DFT results

Task: estimate the PBEsol result for alpha-AlF3 in R-3c.
Answer: elastic constant C44 74.06 GPa, VRH Poisson's ratio -0.012, polycrystalline longitudinal sound velocity 6.255 km/s, transverse sound velocity vt of the polycrystalline aggregate 4.448 km/s and θD from elastic constants 644.2 K

Task: estimate the r2SCAN result for Y5Ru4Zn in #123.
Answer: formation energy -0.34 eV/atom

Q: What does r2SCAN give for a random solid solution of Pd0.746Rh0.254 in #225?
A: The heat of mixing is 45.3 meV/atom, the alloy interaction parameter is 0.239 eV per shared site, the net magnetic spin moment μ_spin is 0.67 μB per atom, the mass density is 11.85 g cm⁻³ and the volume in excess of the Vegard's law prediction is 0.9 %.

Q: What does r2SCAN+rVV10 give for single-layer PtSe2/Ta2Se?
A: The unrelaxed separation energy per unit area is 0.360 J m-2, the interlayer distance is 3.24 Å, the contact work function is 3.77 eV and the shift of the vacuum level caused by the 2D overlayer is 0.760 eV.

Q: What does HSE06 with spin–orbit coupling give for conduction electrons in SiO2 in #182?
A: The largest ratio of power factor to scattering time at 300 K is 3.1 ×10¹⁰ W/(m K² s), the largest ratio of power factor to scattering time at 600 K is 8.8 ×10¹⁰ W/(m K² s) and the largest ratio of power factor to scattering time at 900 K is 16 ×10¹⁰ W/(m K² s).

Task: estimate the r2SCAN+rVV10 result for C16H16O2 in #14.
Answer: volume per atom 8.7 Å^3/atom

Task: estimate the r2SCAN+rVV10 result for Ba3MgO in #221.
Answer: formation energy -1.16 eV/atom

Task: estimate the r2SCAN result for La2Pd4GeSi3 in #115.
Answer: bulk modulus B 125 GPa

Q: What does r2SCAN+rVV10 give for Sr4Bi2N in Cmmm?
A: The plasma frequency is 2.22 eV, the Fermi velocity vF (rms) is 3.27 ×10⁵ m/s, the ρ0λ product is 36.4 ×10⁻¹⁶ Ω m², the minimum plasma frequency is 1.59 eV, the ωp,max is 2.74 eV and the ρλ product along the best axis is 27.2 ×10⁻¹⁶ Ω m².

Q: What does r2SCAN give for the (112) surface of SrPd2P2 in I4/mmm (ending in P over SrPd2)?
A: The out-of-plane displacement of outer phosphorus atoms (positive away from the slab centre) is -0.04 Å.

Task: estimate the r2SCAN result for Pb4Mg2Se5Te in P-3m1 (on the lattice of Pb4Cd2Se5Te).
Answer: mean NN distance 3.004 Å and average distance from the Mg site to its 6 nearest neighbors 2.940 Å

Task: estimate the PBEsol result for Ca2MgPd2 in Immm (+2.4% biaxial strain in the (001) plane, other dimensions held).
Answer: lowest zone-center optical phonon frequency (negative if imaginary) 93.95 cm⁻¹

Task: estimate the r2SCAN+rVV10 result for Sn(SO4)2 in #12.
Answer: mh* (5° from a) 7.9 mₑ, hole effective mass along b 10 mₑ and hole effective mass mh* at 5° from the (001) normal 20 mₑ

Task: estimate the r2SCAN+SOC result for Hf2PdSb3 in #115.
Answer: DOS within ~0.4 eV of EF 0.476 states/eV per atom

Task: estimate the HSE06 result for Sr2Mn2O5 in #46.
Answer: largest magnitude of the magnetisation integrated over one Mn-centred atomic sphere 3.22 μ_B
In the lab, Sr2Mn2O5 (Pbam) shows an ordered moment of 3.44 μB (for Mn, at 20 K, by neutron diffraction, on a powder).

Q: What does TASK give for TaSnPtS6 in #156?
A: The DOS within ~0.2 eV of EF is 0.210 states/eV per atom.

Q: What does r2SCAN+rVV10 give for the 2D heterostructure GaS/ZrSe2?
A: The interlayer binding energy is 13.13 meV/Å², the interlayer distance is 3.469 Å and the interfacial dipole shift is -0.091 eV.

Task: estimate the r2SCAN+U result for V(PO4)F in #2.
Answer: net magnetization 0.14 T

Q: What does r2SCAN+rVV10 with HSE06 band edges give for Mn on Sn's site in Zn2SnSe4 in I-4?
A: The (0/−) acceptor level above the valence band is 0.77 eV, the (0/−) acceptor level below the conduction band is 1.00 eV, the (−/2−) double acceptor level above the valence band is 1.25 eV and the (−/2−) double acceptor level below the conduction band is 0.52 eV.

Q: What does MACE-MPA-0 (machine-learned potential) give for Mg2BeSe3 in #9?
A: The arithmetic mean of the Voigt and Reuss shear moduli is 25.19 GPa, the VRH Young's modulus is 65.45 GPa, the VRH Poisson's ratio is 0.299, the polycrystalline longitudinal sound velocity is 5.044 km/s, the transverse sound velocity vt of the polycrystalline aggregate is 2.700 km/s and the θD from elastic constants is 313.0 K.

Q: What does r2SCAN+rVV10 give for La6AsP4 in #63?
A: The La–P nearest-neighbor distance is 2.88 Å and the La–As nearest-neighbor distance is 3.06 Å.

Q: What does PBEsol+DMFT at 600 K with a fixed double counting give for ZrTiCr2SnGe in Pmc21 (double counting: fixed, bands: pbesol, kelvin: 600)?
A: The minimum of the magnetic-ion character at the VBM and at the CBM (DMFT, 0 if gapless or if the gap is set by a wide band) is 0.00 %.

Task: estimate the DD-RSH-CAM result for an oxygen atom occupying an arsenic lattice site in CdAs2 in #98 (remark: further charges may be stable).
Answer: (+/0) donor level above the valence band 0.93 eV and (+/0) donor level below the conduction band 0.00 eV

Q: What does HSE06 give for Pb4Sn3S7 in #44 (remark: doubtful: the gap is so narrow that the bands may be inverted)?
A: The me* is 0.11 mₑ.

Task: estimate the r2SCAN result for YAl2Ge in #123.
Answer: lightness in the CIE L*a*b* color space 85, color coordinate a* 0.00, colour coordinate b* -1 and CIELAB chroma C* 1

Q: What does r2SCAN give for CoCu2Al8(001) in #12 (9.9 Å film)?
A: The DOS within ~0.2 eV of EF is 0.254 states/eV per atom.

Q: What does r2SCAN give for Sr3Zn4 in #63?
A: The reflectivity at 450 nm is 60 %, the reflectivity at 550 nm is 59 %, the reflectivity at 633 nm is 64 % and the reflectivity at 650 nm is 65 %.

Task: estimate the r2SCAN+SOC result for a neutral copper-site vacancy (site 1 of 3) in Rh3Cu5 in #166 (32-atom cell, Cu-rich) (remark: doubtful: it includes the strain energy of another functional's geometry).
Answer: formation enthalpy 1.69 eV

Task: estimate the r2SCAN+rVV10 result for Ba6AsS2I3 in #12.
Answer: formation energy -1.96 eV/atom

Q: What does HSE06 give for K2LaYO4 in #10?
A: The formation energy is -2.76 eV/atom.

Task: estimate the MS2 result for orthorhombic AgNbO3 in #57.
Answer: formation energy -1.88 eV/atom

Task: estimate the HSE06 result for Ti4SbN2S(11-20) in #187 (6.4 Å film) (remark: doubtful: it includes the strain energy of another functional's geometry).
Answer: surface energy 1.55 J m-2